DFT results

We ran PBEsol+DMFT on monoclinic ZrTiV₂S₈ [C2/m] and found that its Sommerfeld parameter γ is 38.52 mJ/(mol K²).
We ran PBEsol+DMFT on cubic MgRuCuSn [F-43m] and found that its Sommerfeld parameter γ is 5.460 mJ/(mol K²).
When hexagonal VGe₂ [P6₂22] (under biaxial strain of +2.4% in the (11-20) plane) is calculated with PBEsol+DMFT, the Sommerfeld parameter γ is 8.961 mJ/(mol K²).
We ran PBEsol+DMFT on B19 VPt and found that its Sommerfeld parameter γ is 6.282 mJ/(mol K²).
When A15 Cr is calculated with PBEsol+DMFT, the Sommerfeld parameter γ is 1.415 mJ/(mol K²). Experimentally, Cr (Im-3m) has a Sommerfeld coefficient of 1.3 mJ/(mol K²) (roughly, from 1.8 to 10 K, from the specific heat).
We ran PBEsol+DMFT on tetragonal Co₃CuNi₄ [P4/mmm] and found that its Sommerfeld parameter γ is 164.56 mJ/(mol K²).
When Ru4GeSi [P4/mmm] is calculated with PBEsol+DMFT, the Sommerfeld parameter γ is 22.152 mJ/(mol K²).
When orthorhombic Co₂S [Cmcm] (P = 4 GPa) is calculated with PBEsol+DMFT, the Sommerfeld parameter γ is 7.686 mJ/(mol K²).
We ran PBEsol+DMFT on Co10Ni5Pt [Immm] and found that its Sommerfeld parameter γ is 341.3 mJ/(mol K²).
We ran PBEsol+DMFT on rhombohedral PtCo₃Ni [R3m] (+1.5% strain applied along the [010] axis) and found that its Sommerfeld parameter γ is 73.75 mJ/(mol K²).
We ran PBEsol+DMFT on tetragonal Fe₂Co₂Al₃Si [P4/mmm] (4/4 superlattice) and found that its Sommerfeld parameter γ is 20.424 mJ/(mol K²).
We ran PBEsol+DMFT on V3Mn4Ga [R-3m] and found that its Sommerfeld parameter γ is 40.960 mJ/(mol K²).
We ran PBEsol+DMFT on cubic K₃MoSe₄ [I-43m] and found that its Sommerfeld parameter γ is 25.056 mJ/(mol K²).
When the (11-20) face of rhombohedral CoPt₂Ni₂ [R3m] (t_film = 5.3 Å) is calculated with PBEsol+DMFT, the Sommerfeld parameter γ is 106.55 mJ/(mol K²).
We ran PBEsol+DMFT on the (110) face of B2 ScCo (t_film = 10.9 Å) and found that its Sommerfeld parameter γ is 7.698 mJ/(mol K²).
We ran PBEsol+DMFT on NbSnSeTe3 [P3m1] and found that its Sommerfeld parameter γ is 16.350 mJ/(mol K²).
When the (10-10) face of trigonal Rh₂Co [P-3m1] (t_film = 4.6 Å) is calculated with PBEsol+DMFT, the Sommerfeld parameter γ is 46.92 mJ/(mol K²).
We ran PBEsol+DMFT on Ru3Pd3Al5Sn [Cmm2] (+1% biaxial strain in the (001) plane) and found that its Sommerfeld parameter γ is 6.16 mJ/(mol K²).
We ran PBEsol+DMFT on trigonal Co₂AlPb₂ [P-3m1] and found that its Sommerfeld parameter γ is 16.525 mJ/(mol K²).
We ran PBEsol+DMFT on trigonal Ti₃W₃Al₂C₄ [P-3m1] and found that its Sommerfeld parameter γ is 11.35 mJ/(mol K²).
We ran PBEsol+DMFT on cubic TaFeIrZn [F-43m] and found that its Sommerfeld parameter γ is 1.864 mJ/(mol K²).
We ran PBEsol+DMFT on 2H-NbS2 [P63/mmc] (+1% uniaxial strain along [11-20]) and found that its Sommerfeld parameter γ is 7.863 mJ/(mol K²). Experimentally, NbS2 (P63/mmc) has a Sommerfeld coefficient of 18.39 mJ/(mol K²) (below 10 K, from the heat capacity, on a polycrystal).
We ran PBEsol+DMFT on cubic RhPdNiAl [F-43m] and found that its Sommerfeld parameter γ is 32.452 mJ/(mol K²).
When Ru2PtCuAl2 [P4/mmm] is calculated with PBEsol+DMFT, the Sommerfeld parameter γ is 17.388 mJ/(mol K²).
We ran PBEsol+DMFT on orthorhombic Ni₂CuAl₃ [Cmmm] and found that its Sommerfeld parameter γ is 3.744 mJ/(mol K²).
When BaVNiP2 [I-4m2] (-1% biaxial strain in the (001) plane) is calculated with PBEsol+DMFT, the Sommerfeld parameter γ is 28.240 mJ/(mol K²).
When hexagonal Sc₃RuIr₂Ga₃ [P-62m] is calculated with PBEsol+DMFT, the Sommerfeld parameter γ is 21.645 mJ/(mol K²).
When orthorhombic YRuIr [Imma] (under biaxial strain of +3% in the (001) plane, other dimensions fixed) is calculated with PBEsol+DMFT, the Sommerfeld parameter γ is 9.348 mJ/(mol K²).
We ran PBEsol+DMFT on tetragonal TiRu₂Ni [P4/mmm] and found that its Sommerfeld parameter γ is 11.996 mJ/(mol K²).
We ran PBEsol+DMFT on CuCo3Pt2 [P2/m] and found that its Sommerfeld parameter γ is 112.98 mJ/(mol K²).
We ran PBEsol+DMFT on cubic Nb₆PtGa [Pm-3] and found that its Sommerfeld parameter γ is 41.040 mJ/(mol K²).
When TaRuCoNi [Pmmm] is calculated with PBEsol+DMFT, the Sommerfeld parameter γ is 18.068 mJ/(mol K²).